Calculations on CaMg2Bi2(0001) on a rhombohedral Al2O3(0001) substrate with r2SCAN+rVV10 yield a work of separation W_sep of 2.15 J/m², a shortest interfacial contact distance of 2.22 Å and a potential step due to the interface dipole of 1.02 eV.
With HSE, we obtain for In2Ga4PAs5 (Pmm2) (-1.2% axial strain in the [001] direction) a theoretical E_g (direct) of 1.073 eV, a total energy per atom referenced to zero strain of 0.844 meV per atom and an axial stress under uniaxial loading (tensile positive) of -0.912 GPa.
With r²SCAN, we obtain for coesite (SiO2) (C2/c) a dE_g/dP of 58.0 meV/GPa, a theoretical V(dE_g/dV) of -5.92 eV, a theoretical change in the smallest direct energy gap per unit volumetric strain of -8.05 eV and a bulk modulus B of 102 GPa. As measured, SiO2 (C2/c) has a bulk modulus of 96 GPa (coesite (monoclinic), single crystal, X-ray diffraction P-V data).
With r2SCAN+rVV10 shifted to the HSE06 gap, we obtain for TlInP2S7 (C2) a direct absorption edge (α = 1 μm⁻¹) of 3.22 eV, a theoretical absorption onset energy minus bandgap of 0.32 eV, a direct absorption edge (α = 10 μm⁻¹) of 3.78 eV, a direct contribution to the absorption coefficient at 589 nm of 0.00 per μm and an ideal solar cell efficiency η (thickness L = 0.5 μm, direct absorption) of 2.7 %.
Calculations on Ru2Si (Fm-3m) with GGA-PBEsol yield an electronic DOS in a window of about ±0.2 eV centered on the Fermi energy of 1.104 states/eV per atom and a ⟨v_F⟩ of 4.988 10⁵ m/s.
With r2SCAN with spin–orbit coupling, we obtain for La2FeIr4P3 (P-4m2) an orbital contribution to the Fe magnetic moment with spins oriented along the a axis of 0.092 μB and an orbital magnetic moment of iron with spins along the b axis of 0.101 μB.
With HSE, we obtain for Rb2AgZrOF5 (I4mm) a formation energy of -2.91 eV atom⁻¹.
With r2SCAN+rVV10, we obtain for AgCuZnSnTe4 (I-4) a modulus of rigidity of 19 GPa and a Young's modulus E of 50 GPa.
With r2SCAN+rVV10, we obtain for K2BaI4 (C2/m) a mean atoms-in-molecules (AIM) charge on K of 0.84 e, a mean atoms-in-molecules (AIM) charge on Ba of 1.51 e and a mean atoms-in-molecules (AIM) charge on I of -0.80 e.
Calculations on Zr2Ru3Sb2 (R3m) (temperature: 300 K) with r²SCAN yield a lattice thermal conductivity of 11 W/(m·K), a lattice contribution to thermal conductivity in the isotopically pure limit of 12 W/(m·K), a polycrystalline lattice thermal conductivity (100 nm grain size) of 7.6 W/(m·K), a lattice thermal diffusivity of 5.3 mm²/s, a volumetric specific heat at constant volume of 2.13 MJ/(m³ K) and a heat-capacity-weighted mean anharmonic linewidth relative to frequency (%) of 0.39.
Calculations on C24H30N4O6P2 (P-1) with r2SCAN+rVV10 yield a volume per atom of 8.7 A^3/atom.
With r2SCAN+rVV10, we obtain for C12H14O4S (P2_1) a mean Bader basin volume V_Bader of C of 9.5 Å³, a mean Bader basin volume V_Bader of H of 6.2 Å³, a mean Bader basin volume V_Bader of O of 15.8 Å³ and a mean Bader basin volume V_Bader of S of 16.6 Å³.
With r2SCAN+rVV10, we obtain for molybdenum difluoride dioxide (MoO2F2) (Pmc2_1) a V_zz at the Mo nucleus of 7.41 ×10²¹ V/m², an EFG asymmetry (Mo) of 0.88, an abs(C_Q) for Mo of 3.94 MHz, a highest Mo NQR frequency of 1.06 MHz, a V_zz at the F nucleus of 9.02 ×10²¹ V/m² and an EFG asymmetry (F) of 0.01.
With HSE, we obtain for chalcopyrite copper aluminum disulfide a theoretical density of 3.444 g/cc, an average nearest-neighbor distance ⟨d_NN⟩ of 2.279 Å, a cell parameter a of 5.338 Å, a cell length c of 10.47 Å and a mean bond length at the Al site for 4-fold coordination of 2.260 Å. As measured, CuAlS2 (I-42d) has a density of 3.47 g/cm³ (chalcopyrite) and a = 5.323, c = 10.44 Å (chalcopyrite, 298 K).
With r²SCAN, we obtain for the (0001) surface of BaMgAu2Zn2 (P-3m1) (ending in Ba over AuZn) a work function Φ of 2.78 eV.
Calculations on Se_P in Ba3Sn2P4 (P2_1/c) (Wyck. 4e, frac. coords 0.07 0.68 0.2, defect's lowest-energy growth limit) with r2SCAN+rVV10 with HSE06 band edges (remark: further charges may be stable) yield an E_f(q = +1, E_F = E_VBM) of -0.21 eV and an E_f(q = -1, E_F = E_VBM) of 2.35 eV.
Calculations on electrons in ordered Ga1.5Al0.5O3 (R-3) with HSE06 with spin–orbit coupling yield a thermopower at 300 K for a doping level of 1e+18 cm⁻³ of -338 μV K⁻¹, a thermopower at 300 K for a doping level of 1e+19 cm⁻³ of -156 μV K⁻¹ and a thermopower at 300 K for a doping level of 1e+20 cm⁻³ of -43 μV K⁻¹.
With r²SCAN, we obtain for La2MgNi2Al3 (Cm) a reflectance at 450 nm of 54 %, a reflectance at 550 nm of 57 %, a reflectance at 633 nm of 55 % and a reflectance at 650 nm of 55 %.
With r²SCAN, we obtain for Sc2ZrGa (P4/mmm) an imaginary part of the dielectric constant due to interband transitions at 0.5 eV of 43, an imaginary part of the dielectric constant due to interband transitions at 0.75 eV of 36, an imaginary part of the dielectric constant due to interband transitions at 1 eV of 35, an imaginary part of the dielectric constant due to interband transitions at 1.25 eV of 26, an imaginary part of the dielectric constant due to interband transitions at 1.5 eV of 24 and an imaginary part of the dielectric constant due to interband transitions at 2 eV of 19.
With TPSS, we obtain for LiCrSe2 (P-3m1) a formation energy of -0.92 eV atom⁻¹.
With r²SCAN, we obtain for CoGe3 (Cmce) a formation energy of 0.09 eV atom⁻¹.
Calculations on Cs7O (P-6m2) with r²SCAN yield a single-crystal elastic constant C11 of 3.1 GPa, a single-crystal elastic constant C12 of 1.5 GPa, a single-crystal elastic constant C13 of 1.4 GPa, a single-crystal elastic constant C33 of 3.2 GPa and a single-crystal elastic constant C44 of 0.7 GPa.
With MACE-MPA-0 (machine-learned potential), we obtain for Pd5Pt (P-62m) (same cell size and shape as Pd5Ni) a C44 of 52.03 GPa, a Poisson's ratio ν_H in the Hill approximation of 0.371, a longitudinal wave speed c_L in a polycrystal of 4.557 km s⁻¹, an isotropic aggregate V_S of 2.063 km s⁻¹ and an elastic Debye temperature θ_D of 281.7 K.
With r²SCAN, we obtain for Ni6SnSb (P4/mmm) a ρλ along the worst axis of 21.4 ×10⁻¹⁶ Ω m².